pyrite-type RuS2: calculated and measured properties

Lattice thermal conductivity at 300 K
- calculated, DFT (PBEsol): 37.03 W/(m K)
- calculated, Boltzmann equation in r2SCAN: 29.2 W/(m K)
- calculated, PET-OMat-S (machine-learned potential): 29.48 W/(m K)
- calculated, DFT (r2SCAN): 29 W/(m K)
- expt.: 20 W/(m K) (thermal conductivity, polycrystal, 300 K)

Entropy at 300 K
- calculated, PET-OMAD-S (machine-learned potential): 58.02 J/(K mol RuS2)
- calculated, DFT (r2SCAN): 56.79 J/(K mol RuS2)
- calculated, DFT (PBEsol): 55.77 J/(K mol RuS2)
- expt.: 48 J/(mol K) (standard entropy, cubic, 298 K)
- expt.: 56.04 J/(mol K) (standard entropy, powder, 298.15 K, adiabatic calorimetry)

Volume
- calculated, DFT (PBEsol): 14.48 Å³/atom
- calculated, revPBE: 15.18 Å³/atom
- calculated, DFT (PBE): 15.02 Å³/atom
- calculated, PET-MAD-S 1.6 (machine-learned potential): 14.99 Å³/atom
- calculated, hybrid DFT (HSE06): 14.62 Å³/atom
- calculated, AM05: 14.41 Å³/atom
- calculated, PET-MAD (a learned potential that was trained on r2SCAN), at its own relaxed structure and not DFT's: 14.99 Å³/atom
- calculated, revPBE+D3: 14.4 Å³/atom
- calculated, SCAN: 14.83 Å³/atom
- calculated, PET-OMATPES (a learned potential that was trained on r2SCAN), at its own relaxed structure and not DFT's: 14.87 Å³/atom
- calculated, DFT (LDA): 14.24 Å³/atom
- calculated, SevenNet-l3i5 (machine-learned potential): 15.06 Å³/atom
- calculated, DFT (r2SCAN): 14.89 Å³/atom
- calculated, PBE0: 14.64 Å³/atom
- expt.: 14.72 Å³/atom (diffraction)

Formation energy
- calculated, BLYP: -0.452 eV/atom
- calculated, vdW-DF2: -0.526 eV/atom
- calculated, MACE-MPA-0 (a learned potential that was trained on PBE), at its own relaxed structure and not DFT's: -0.55 eV/atom
- calculated, DFT (LDA): -0.857 eV/atom
- calculated, r2SCAN+rVV10: -0.74 eV/atom
- calculated, DFT (PBE): -0.565 eV/atom
- calculated, PET-OMATPES (a learned potential that was trained on r2SCAN), at its own relaxed structure and not DFT's: -0.679 eV/atom
- calculated, PBE0: -0.826 eV/atom
- calculated, HSEsol: -0.898 eV/atom
- calculated, r2SCANh: -0.782 eV/atom
- calculated, hybrid DFT (HSE06): -0.805 eV/atom
- calculated, r2SCAN+D4: -0.75 eV/atom
- calculated, DFT (r2SCAN): -0.703 eV/atom
- calculated, DFT (PBEsol): -0.707 eV/atom
- expt.: -48.1 kcal/mol, or -0.695 eV/atom (formation enthalpy, 298 K)